Computed values

indium(III) fluoride (No. 167), temperature: 300 | Boltzmann equation in PET-OMat, on a structure that the potential relaxed and DFT didn't | mean lattice thermal conductivity at 300 K by the Boltzmann equation in a learned potential 3.69 W/(m K) | lattice thermal conductivity in its best direction at 300 K by the Boltzmann equation in a learned potential 4.94 W/(m K) | lattice thermal conductivity in its worst direction at 300 K by the Boltzmann equation in a learned potential 3.06 W/(m K) | ratio of the best direction's lattice thermal conductivity to the worst's at 300 K by the Boltzmann equation in a learned potential 1.61 | mean lattice thermal conductivity with one isotope of each element at 300 K by the Boltzmann equation in a learned potential 3.69 W/(m K) | mean width of the phonons, as a share of their frequency, at 300 K by the Boltzmann equation in a learned potential 4.67 %
Ti3TaC2As2 (No. 156) | r2SCAN meta-GGA | resistivity times mean free path along worst axis 20.4 ×10⁻¹⁶ Ω m²
β-Cs2I4O11, point defect Sr(Cs), Wyckoff 4e, x = 0.37, y = 0.25, z = 0.43, equilibrated with the competing phases the compound would decompose into | r²SCAN with HSE06 band edges | formation energy with Fermi level at valence band top (charge +1) -0.23 eV | formation energy with Fermi level at valence band top (charge 0) 2.88 eV | formation energy with Fermi level at valence band top (charge -1) 5.08 eV
AgCu2PdF8 (No. 12) | r2SCAN meta-GGA | mean phonon frequency (Ag) 127 cm-1 | mean phonon frequency (Cu) 208 cm-1 | mean phonon frequency (Pd) 178 cm-1 | mean phonon frequency (F) 260 cm-1
CsFe(SO4)2 (No. 147), T/K = 300 | r²SCAN+U | frequency below which heat is carried (90%) 262 cm-1
PbMn3(PO4)3 (No. 74) | r²SCAN+U | volume 12.6 Å³ per atom [experiment: volume 12.49 Å³/atom (296 K, diffraction)]
C4H5BrClN3 (No. 2) | DFT-LDA | calculated band gap 2.21 eV
Cs3KCu2P2 (Pm) | r2SCAN meta-GGA | r2SCAN gap without the coupling 0.95 eV
Ca(ClO2)2 (Ccce), at 300 K | r²SCAN+rVV10 | lattice thermal conductivity 4.1 W/(m K) | isotopically pure lattice thermal conductivity 4.2 W/(m K) | lattice thermal conductivity in 100 nm grains 3.3 W/(m K) | lattice thermal diffusivity 1.8 mm²/s | isochoric heat capacity 2.32 MJ/(m³ K) | heat capacity weighted anharmonic linewidth percent of frequency 2.3
AmB4O8 (C2/c) | HSE06 hybrid DFT | calculated least direct gap 1.86 eV
Cs2LiCl3 (No. 15) | r²SCAN+rVV10 | hole mass (along a) 1.4 m_e
Ag3Mn3TiS8 (No. 166) | r2SCAN meta-GGA | elastic constant (C11) 120 GPa | elastic constant (C12) 51.7 GPa | elastic constant (C13) 54.4 GPa | elastic constant (C33) 91.8 GPa | elastic constant (C44) 7.3 GPa | elastic constant (C14) -10.6 GPa